DFT results

According to r2SCAN meta-GGA, Hf3ZrAl8 (space group R3m) has a mean Bader basin volume (Hf) of 17.9 Å³, a mean Bader basin volume (Zr) of 17.1 Å³ and a mean Bader basin volume (Al) of 17.0 Å³.

At the r²SCAN + spin-orbit coupling level, As₂Fe (space group Pnnm) (remark: The undoped crystal's own electrons and holes change the coefficient by 10 μV/K or more up to 10¹⁹ per cm³ at 600 K and up to 10²⁰ at 900 K, and the second set's often at heavier doping and lower temperature too. Those values, of which some even have their sign reversed, hang on the gap, and on giving electrons and holes the same relaxation time. r2SCAN usually makes a gap too narrow. HSE06 gives these bands a gap of 1.29 eV) shows a undoped conductivity over relaxation time (c, 300 K) of 0.00043 ×10¹⁸ per Ω m s, a undoped conductivity over relaxation time (c, 600 K) of 0.16 ×10¹⁸ per Ω m s and a undoped conductivity over relaxation time (c, 900 K) of 1.5 ×10¹⁸ per Ω m s.

According to HSE06 hybrid DFT, CuGa₃Sc₂ (space group P3m1) has an elastic constant C33 of 153.2 GPa, an elastic constant C44 of 79.39 GPa, a Poisson's ratio (Hill average) of 0.192, a longitudinal speed of sound in a polycrystal of 5.670 km/s, a transverse speed of sound in a polycrystal of 3.501 km/s and an elastic Debye temperature of 443.6 K.

At the r2SCAN meta-GGA level, MnZr₅ (space group Cmmm) shows an elastic constant (C11) of 181 GPa, an elastic constant (C12) of 69.6 GPa, an elastic constant (C13) of 66.5 GPa, an elastic constant (C22) of 176 GPa, an elastic constant (C23) of 64.7 GPa and an elastic constant (C33) of 198 GPa.

At the r²SCAN + spin-orbit coupling level, holes in YbCuBi (space group P63mc) (remark: The undoped crystal's own electrons and holes change the coefficient by 10 μV/K or more up to 10²¹ per cm³ at 300 K, up to 10²¹ at 600 K and up to 10²¹ at 900 K, and the second set's often at heavier doping and lower temperature too. Those values, of which some even have their sign reversed, hang on the overlap, and on giving electrons and holes the same relaxation time. r2SCAN can close a real gap. HSE06 gives these bands no gap) shows a Seebeck coefficient at 300 K (doping 1e+18 per cm³) of -55 μV/K, a Seebeck coefficient at 300 K (doping 1e+19 per cm³) of -55 μV/K, a Seebeck coefficient at 300 K (doping 1e+20 per cm³) of -56 μV/K and a Seebeck coefficient at 300 K (doping 1e+21 per cm³) of -67 μV/K.

According to GGA-PBEsol, W2B (space group I4/mcm) (at 6 GPa) has a volume of 11.9 Å³/atom. In experiments on W2B (I4/mcm) at ambient pressure, the volume is 12.26 Å³/atom (diffraction).

According to PBEsol+DMFT, RhSb2 (space group P21/c) has a largest lasting moment of a d shell in the paramagnet of 0.000 μB, a largest instantaneous moment of a d shell of 1.144 μB and a mass enhancement of the quasiparticles of 1.035.

At the GGA-PBEsol level, Au₆NiPd₄ (space group C2/m) (remark: the magnetic order is undecided) shows a largest atomic moment of 0.51 μB, a magnetisation of 0.00 T, a size of the spin polarisation at Fermi level of 0.00 % and a lead of parallel spins over the best other order of -1 meV per magnetic atom.

According to r2SCAN meta-GGA, the (010) surface of ScNbIr2Sb2 (space group Pmn21) (ending in ScSb over Ir, from the bulk band edges) has a surface electron affinity of 3.29 eV.

According to r2SCAN meta-GGA, Sc4CSb2 (space group I4/mmm) has a formation energy of -0.99 eV/atom.

According to rev-vdW-DF2, Mo₂ReS₈W (space group Cm) has a density of states within about 0.4 eV of the Fermi level of 0.470 states/eV per atom.

At the r2SCAN meta-GGA level, SrRhCu2 (space group R-3m) shows an interband ε2 (0.5 eV) of 9.9, an interband ε2 (0.75 eV) of 21, an interband ε2 (1 eV) of 20, an interband ε2 (1.25 eV) of 18, an interband ε2 (1.5 eV) of 19 and an interband ε2 (2 eV) of 18.

According to r2SCAN meta-GGA, Co8Si (space group I4/mmm) has a net magnetic moment of 1.54 μB/atom.

At the vdW-DF3-opt2 level, ordered Ta₃Te₁.₅S₀.₅ (space group Amm2) shows a density of states within about 0.4 eV of the Fermi level of 0.558 states/eV per atom and an energy of mixing from Ta3Te2 and Ta3S2 in the I4/mmm structure of 7.884 meV/atom.

According to HSE06 + spin-orbit coupling, holes in Sr7CaPd2O12 (space group R32) has a Seebeck coefficient at 600 K (doping 1e+18 per cm³) of 710 μV/K, a Seebeck coefficient at 600 K (doping 1e+19 per cm³) of 512 μV/K, a Seebeck coefficient at 600 K (doping 1e+20 per cm³) of 318 μV/K and a Seebeck coefficient at 600 K (doping 1e+21 per cm³) of 151 μV/K.

At the vdW-DF-cx level, an Al_Sb⁰ center (site 1 of 3) in Al₅As₃InSb₃ (space group P3m1) (36-atom cell, from the pure elements) (remark: doubtful: it includes the strain energy of another functional's geometry) shows a formation energy of 2.39 eV.

According to r²SCAN + spin-orbit coupling, Au₂MgO₄ (space group I4₁/a) has a undoped Seebeck coefficient (900 K) of 692 μV/K.

According to r2SCAN meta-GGA, MnS₄Zn₃ (space group P3m1) has a net magnetic moment of 0.00 μB/atom.

According to r2SCAN meta-GGA, a Va_Ag⁰ center (site 2 of 3) in Ag₃AuIn₂Ni₆ (space group P3m1) (36-atom cell) has a mean outward shift of the defect site's first shell of neighbours of -0.040 Å and a largest shift of a host atom of 0.149 Å.

According to HSE06 hybrid DFT, BaF₂OSe₂SrTi₂ (space group I4mm) has a computed band gap of 0.47 eV.

At the AM05 level, MnPt₂Sc (space group I4/mmm) shows a net magnetic moment of 1.08 μB/atom.

At the HSE06 hybrid DFT level, SSeSn₄Te₂ (space group Pmm2) shows a formation energy of -0.30 eV/atom.

According to r2SCAN meta-GGA, Ca2CoIn8 (space group P4/mmm) has a states at the Fermi level per eV per atom of its element (Ca 3d) of 0.33, a states at the Fermi level per eV per atom of its element (Co 3d) of 0.86, a states at the Fermi level per eV per atom of its element (In 5s) of 0.061 and a states at the Fermi level per eV per atom of its element (In 5p) of 0.25.

At the HSE06 hybrid DFT level, a Fᵢ center in rhombohedral FLaO shows a transition level above valence band (+1/-1) of 1.44 eV and a transition level below conduction band (+1/-1) of 4.41 eV.